formula & symmetry & case & theory & remark & result & measured \\
\hline
Be$_2$Si$_2$As$_3$P & C2, no. 5 & at 300 K & r²SCAN & - & phonon frequency below which 50% of the heat is carried 79 cm^-1; phonon frequency below which 90% of the heat is carried 139 cm^-1 & - \\
theta-Al$_2$O$_3$ & - & +2.4% uniaxial strain along [100] & HSE06+BSE & - & E$_b$ (lowest direct exciton) 0.555 eV; E$_X$ (lowest bright state) 6.192 eV; index of refraction at 589 nm (excitons included) 1.772 & unstrained Al2O3 (R-3c): exciton binding 0.13 eV (from a model of the critical points, by vacuum ultraviolet spectroscopy); unstrained Al2O3 (ruby, R-3c): refractive index 1.77 (ruby) \\
intermetallic Hf$_2$Co$_2$Au & P4/mbm, no. 127 & (101) surface plane, 10.2 Å film & HISS & - & E$_{vac}$ − E$_F$ 3.67 eV & - \\
cesium bismuth oxide (Cs$_2$Bi$_2$O$_5$) & P1, no. 1 & - & r²SCAN & - & incompressibility 27 GPa & - \\
intermetallic ScAg$_2$Ga$_2$ & I4/mmm, no. 139 & on the lattice of YAg2Ga2 & r²SCAN & without LO-TO splitting & top zone-centre optical mode 261 cm^-1 & - \\
intermetallic Zr$_8$Tc & R-3, no. 148 & spin-orbit: if heavy & isotropic Eliashberg theory in r2SCAN & - & isotropic Eliashberg T$_c$ 11.0 K & - \\
intermetallic Zr$_3$Mn$_2$Ga$_6$ & Pmmn, no. 59 & neutral vacancy on the manganese sublattice (V$_\text{Mn}$), Mn-rich & r²SCAN & - & E$_f$ (unrelaxed) 1.75 eV; change in total magnetization 2.7 μ_B & - \\
barium iridium oxide (Ba$_2$IrO$_4$) & I4$_1$/acd, no. 142 & - & r²SCAN & - & Ba 5d partial density of states at the Fermi level per eV per Ba atom 0.047; Ir 5d partial density of states at the Fermi level per eV per Ir atom 1.27; O 2p partial density of states at the Fermi level per eV per O atom 0.22 & - \\